| Formula | Symmetry | System | Functional | Remark | Result | expt. |
|---|---|---|---|---|---|---|
| tetragonal V2Ni9Sb | P4/mmm, No. 123 | - | DFT (r2SCAN) | metallic, and in good metals electrons carry most of the heat | B/G 2.45; longitudinal elastic wave velocity (vl) 5.99 km s⁻¹; sound velocity vT (shear mode) 3.08 km s⁻¹; average acoustic velocity 3.45 km s⁻¹; Debye temp. 455 K; amorphous limit of the lattice thermal conductivity 1.3 W/m-K | - |
| triclinic C8H20N2O4 | P-1, No. 2 | - | r2SCAN+rVV10 shifted to the HSE06 gap | - | n(589 nm) at 10° from c 1.50; refractive index for 589 nm light polarised at an angle of 50° to the b-axis 1.56; n (λ = 589 nm, E at 37° to a) 1.64 | - |
| cubic Sc4PS3 | Pm-3m, No. 221 | - | DFT (r2SCAN) | - | wavelength of the reflectance dip 530 nm; R_min at the reflectivity dip 14 % | - |
| orthorhombic Pd3CuGa | Cmcm, No. 63 | - | DFT (r2SCAN) | - | number of electrons in occupied 4d states per Pd atom 9.4; barycentre of the filled part of the Pd 4d band referenced to the Fermi energy -3.07 eV; number of electrons in occupied 3d states per Cu atom 9.8; barycentre of the filled part of the Cu 3d band referenced to the Fermi energy -2.51 eV; number of electrons in occupied 4s states per Ga atom 1.2; barycentre of the filled part of the Ga 4s band referenced to the Fermi energy -7.28 eV | - |
| NpAl2 | Fd-3m | Sr substituting for Np, 25% Sr | hybrid DFT (HSE06) | - | DOS within ~0.4 eV of EF 0.420 states/eV per atom; spin polarization ratio near the Fermi energy 7.48 %; total spin moment per cell 13.42 Bohr magnetons; max. atomic spin moment ms 3.997 Bohr magnetons | - |
| monoclinic Mn(C4H4N2)2(SeCN)2 | C2/m, No. 12 | - | r2SCAN+rVV10 | without LO-TO splitting | highest optical phonon frequency at Γ 3192 cm^-1 | - |
| hexagonal Mo3AlC2 | P63/mmc, No. 194 | - | hybrid DFT (HSE06) | - | frequency of the lowest Γ-point optical mode (negative values denote imaginary frequencies) 44.42 cm^-1 | - |
| monoclinic TlV3O8 | P21/m, No. 11 | - | DFT (r2SCAN) | - | bulk modulus K 32 GPa | - |
| bixbyite In2O3 | Ia-3, No. 206 | Sr on the In site, crystallographic site 8a located at 0, 0, 0 | hybrid DFT (HSE06) | - | (0/1-) CTL above the VBM 0.63 eV; (0/1-) CTL below the CBM 1.96 eV | - |
| Y3Mg3RhCuZn | P-6 | - | DFT (r2SCAN) | - | bulk modulus K 64 GPa | - |
| B2 MgAg | Pm-3m | - | DFT (r2SCAN) | - | atomic volume 18.0 Å³ per atom | volume = 18.16 Å³/atom (diffraction) |
| KCl | - | - | r2SCAN+rVV10 | - | bulk modulus K 21 GPa | bulk modulus = 17.35 GPa (NaCl structure, ultrasonic) |
| tetragonal B2NAs | P-4m2, No. 115 | uniaxial strain ε = -1.6% along [001] | DFT (r2SCAN) | - | frequency of the lowest Γ-point optical mode (negative values denote imaginary frequencies) 320.2 cm^-1 | - |
| triclinic KTcH2F8 | P-1, No. 2 | - | r2SCAN+rVV10 | - | E_hull 29 meV atom⁻¹; E_coh 3.89 eV per atom; crystal density 3.02 g cm⁻³ | - |
| tetragonal ScSnTaO6 | P42nm, No. 102 | - | DFT (r2SCAN) | signs depend on the cell's orientation | electro-optic coefficient r33 3.05 pm/V; electro-optic coefficient r13 0.43 pm/V; electro-optic coefficient r51 0.16 pm/V | - |
| SiO2 (100) (P41212)/hexagonal CdSe (11-20) | - | - | r2SCAN+rVV10 with HSE06 band edges | - | valence-band edge of the film above that of the substrate -3.30 eV; conduction-band edge of the film above that of the substrate 2.80 eV | - |
| orthorhombic CoPt5 | Cmmm, No. 65 | - | DFT (r2SCAN) | - | abs(m_spin) on Co (SOC) 2.31 Bohr magnetons; total spin moment (SOC included) 3.37 μB per formula unit | - |
| monoclinic Li6H5F | C2/m, No. 12 | - | DFT (r2SCAN) | - | average atomic basin volume of lithium from Bader analysis 3.3 Å^3; average atomic basin volume of hydrogen from Bader analysis 12.6 Å^3; average atomic basin volume of fluorine from Bader analysis 14.2 Å^3 | - |
| rhombohedral Y5S4 | R-3m, No. 166 | - | DFT (r2SCAN) | - | plasma energy ħω_p 3.28 eV; vF,rms 4.23 ×10⁵ m/s; product of electrical resistivity ρ and carrier mean free path λ 21.1 ×10⁻¹⁶ Ω m²; lowest Drude plasma frequency 2.63 eV; largest principal value of ωp 3.56 eV; product of resistivity and electron mean free path along the most favourable axis 18.7 ×10⁻¹⁶ Ω m² | - |
| LaB3O6 | C2/c | - | hybrid DFT (HSE06) | - | calculated direct band gap 7.40 eV; calculated band gap in the presence of spin-orbit coupling 7.36 eV | - |
| monoclinic Hf2Ni2Zn3(100) surface | C2/m, No. 12 | 8.2 Å thick | vdW-DF-C09 | - | work function Φ 3.44 eV | - |
| trigonal GdHBrCl | P-3m1, No. 164 | - | r2SCAN+rVV10 | - | electron effective mass for density of states calculations 39 m₀; effective DOS Nc (T = 300 K) 6.2e+21 cm^-3; energy separation to the next conduction band of the same spin 0.00 eV; effective mass of holes 2.0 m₀; effective hole mass for density of states calculations 2.3 m₀; 300 K effective density of valence-band states NV 9e+19 cm^-3 | - |
| trigonal Mg6PtAg2 | P-3m1, No. 164 | - | DFT (r2SCAN) | - | density of states at the Fermi level with spin-orbit coupling 0.30 per eV per atom | - |
| monoclinic Ga2O3 | - | (010) biaxial strain, ε = +3% | DFT (r2SCAN) | - | lattice parameter along the a axis 12.65 angstrom; b-axis length 2.999 angstrom; unit-cell parameter c 6.002 angstrom; crystal density 5.629 g cm⁻³; mean nearest-neighbor separation 1.889 angstrom; shortest bond length from O to its first coordination sphere 1.848 angstrom | Ga2O3 (C2/m): a = 4.982, c = 13.433 Å (298 K, on the paper's own axes); unstrained Ga2O3 (β, C2/m): density = 5.94 g/cm³ |
| GdAl3 | Pm-3m | - | r2SCAN, from the Fermi surface | - | mean free-carrier plasma frequency ωpl 4.96 eV | - |
| orthorhombic AlVMoO7 | Pnma, No. 62 | p-type transport | HSE06 + spin-orbit coupling | - | Seebeck coefficient at 600 K and a carrier concentration of 1e+18 cm⁻³ 761 μV/K; Seebeck coefficient at 600 K and a carrier concentration of 1e+19 cm⁻³ 562 μV/K; Seebeck coefficient at 600 K and a carrier concentration of 1e+20 cm⁻³ 365 μV/K; Seebeck coefficient at 600 K and a carrier concentration of 1e+21 cm⁻³ 173 μV/K | - |
| trigonal HfTiSe2Te2 | P3m1, No. 156 | at the lattice parameters of HfZrSe2Te2 | rVV10 | - | DOS within ~0.2 eV of EF 0.365 states/eV per atom | - |
| tetragonal ScGe2TaO8 | I-4, No. 82 | - | DFT (r2SCAN) | - | lattice parameter along the a axis 4.796 angstrom; unit-cell parameter c 10.43 angstrom; crystal density 6.912 g cm⁻³; mean nearest-neighbor separation 1.823 angstrom | - |
| monoclinic GdLu3S6 | P21/m, No. 11 | - | r2SCAN + spin-orbit coupling | - | spin part of the magnetisation 0.37 T | - |
| trigonal YZr3Al8 | P3m1, No. 156 | neutral Al vacancy (site 2 of 4), 36-atom cell, μi = μi(pure element) | r2SCAN+SOC | - | defect formation enthalpy ΔHf 2.61 eV | - |
| Li8N2Te | I41md | N on Te's site | hybrid DFT (HSE06) | - | (1+/0) CTL above the VBM 0.03 eV; (1+/0) CTL below the CBM 3.36 eV; (0/1-) CTL above the VBM 0.93 eV; (0/1-) CTL below the CBM 2.46 eV | - |
| Ti2CoIr9 | P4/mmm | - | DFT (r2SCAN) | - | Vzz(Ti) -0.35 ×10²¹ V/m²; EFG asymmetry parameter η at the Ti site 0.00; magnitude of the Ti quadrupole coupling constant 2.11 MHz; highest Ti NQR frequency 0.451 MHz; Vzz(Co) -2.37 ×10²¹ V/m²; EFG asymmetry parameter η at the Co site 0.00 | - |